1. Ga3PSb2 in P3m1, neutral Ga vacancy (next to 4 Sb), 24-atom cell: PBEsol D(E) averaged from about 0.4 eV below to about 0.4 eV above E_F 0.318 states/eV per atom
2. V6CoAu in #200: r²SCAN shortest V–V distance 2.28 Å, nearest-neighbour bond length d(V–Co) 2.63 Å, nearest-neighbour bond length d(V–Au) 2.68 Å
3. Ta3VIr4 in #10: r²SCAN bulk modulus B 290 GPa
4. TlBiS2 in #160: PBEsol conduction-band effective mass 0.17 m_e
5. Mg8B5N10I in #74, point defect v(N), lattice site 16j, frac. coords. 0.14 0.04 0.65, grown under conditions where the defect forms most readily: r2SCAN with HSE06 band edges (remark: further charges may be stable) formation energy with the Fermi level at midgap 1.04 eV
6. Mn4Ta2O9 in #165: HSE06 calculated minimum direct band gap 4.05 eV [expt.: band gap 3.5 eV (powder, UV-vis diffuse reflectance)]
7. Mn5Fe in #189, under +3.38% shear between [11-20] and [1-100]: HSE06 calculated E_gap 0.00 eV
8. AuAlTe2 in #72, point defect Sb(Te): r2SCAN+rVV10 with HSE06 band edges ZPL energy for electron capture by the 0 charge state 1.15 eV, relaxation energy for electron capture in charge state 0 0.71 eV, average vibrational quantum for electron capture by a centre of charge 0 14 meV, configuration-coordinate crossing-point barrier for electron capture by the 0 charge state 0.07 eV
9. YAg8Zn4 in I4/mmm: r²SCAN shear modulus μ 28.2 GPa, Young's modulus of elasticity 77.3 GPa, negative ratio of transverse to axial strain 0.37, mass per unit volume 9.01 g/cc, B 99.7 GPa, universal anisotropy factor A_U 0.65
10. ordered Ge0.5Si0.5O2 in #82: r²SCAN maximum Pockels coefficient r_max 1.72 pm/V, maximum electro-optic figure of merit n³r 6.30 pm/V, highest n³r normalized by the relative permittivity in the field direction 1.48 pm/V
11. Be2Ge2As3P in #5, point defect Al(Ge), defect formation energy minimized over growth conditions: r2SCAN with HSE06 band edges formation energy with the Fermi level at midgap 0.04 eV
12. ordered Sr0.25Ca0.75Ag in #25, point defect v(Ag) (q = 0) (next to 2 Ag, 5 Ca and 2 Sr), 32-atom supercell: r²SCAN mean outward displacement of first-shell atoms from the defect site 0.020 Å, maximum host-atom displacement Δr_max 0.067 Å
13. Y2ScPtGa3Ge2 in #38: r²SCAN plasma frequency ω_p 3.27 eV, root-mean-square Fermi velocity 4.09 ×10⁵ m/s, figure of merit ρ_0λ 20.5 ×10⁻¹⁶ Ω m², plasma frequency along the direction where it is lowest 3.08 eV, highest plasma frequency ω_p in any direction 3.58 eV, ρλ product along the best axis 17.8 ×10⁻¹⁶ Ω m²
14. Na2TlPuBr6 in #146: r2SCAN+U nearest-neighbour bond length d(Pu–Br) 2.90 Å, nearest-neighbour bond length d(Na–Br) 2.92 Å, nearest-neighbour bond length d(Tl–Br) 3.23 Å
15. cubic ZnSe: BLYP (remark: without LO-TO splitting) maximum zone-center phonon frequency (no LO-TO splitting) 179 cm^-1 [expt.: highest zone-centre phonon 205 cm⁻¹ (zinc blende, powder, 300 K, Raman scattering)]
16. Li2ZnSiC2 in #122: DD-r2SCANH with spin-orbit coupling calculated E_gap 2.21 eV
17. Ce2PoO6 in #164: r2SCAN shifted to the HSE06 gap long-wavelength index of refraction 2.52, electronic part of the relative permittivity (ε_el) 6.35, optical constant n at 589 nm 2.70, double refraction at long wavelengths 0.081, optical birefringence at 589 nm 0.127, Abbe number (ν_d) 9.3
18. Ga3AlN2P2 in #1, point defect v(Al) (q = 0) (4-fold site), 32-atom supercell: r2SCAN+SOC calculated HOMO-LUMO gap 0.000 eV
19. Te4S5 in C2: r2SCAN+rVV10 formation energy 0.03 eV atom⁻¹
20. Fe4Ni15Al in #123: r²SCAN magnetization 1.19 T, spin polarization P at the Fermi energy -49 %
21. SbSO in #139, uniaxial [110] strain of +2%, laterally clamped: HISS lowest optical phonon frequency at Γ (imaginary shown as negative) -160.9 cm^-1
22. Si2O3Se in #46: r2SCAN+rVV10 mass per unit volume 2.76 g/cc, formation energy ΔE_cp relative to the most competing phases 70 meV per atom, energy of cohesion 5.83 eV atom⁻¹
23. Nb3GaSi in #65: r²SCAN mean Bader charge on niobium atoms 0.71 e, mean Bader charge on gallium atoms -0.94 e, mean Bader charge on silicon atoms -1.20 e
24. Ag2MgSiSe4 in I-42m, at 300 K: r2SCAN+rVV10 a-axis phonon thermal conductivity κ_ph 0.76 W/(m K), lattice thermal conductivity along [010] 0.76 W/(m K), lattice thermal conductivity along the c axis 0.47 W/(m K)